Simulation summary

CsIr2Al9 (P6/mmm), pH: 7 by a Pourbaix diagram (r2SCAN, with tabulated energies of ions and oxides) -> Pourbaix decomposition energy at pH 7 and 0 V 3.19 eV/atom, dissolved plus gaseous atom fraction on an O- and H-free basis (pH = 7, E = 0 V) 8 %
Zr3Al3C5 (P63/mmc), pH: 7 by a Pourbaix diagram (r2SCAN, with tabulated energies of ions and oxides) -> Pourbaix decomposition energy at pH 7 and 0 V 2.40 eV/atom, dissolved plus gaseous atom fraction on an O- and H-free basis (pH = 7, E = 0 V) 46 %, V(O-containing solid products)/V(parent) at pH 7, E = 0 V 1.8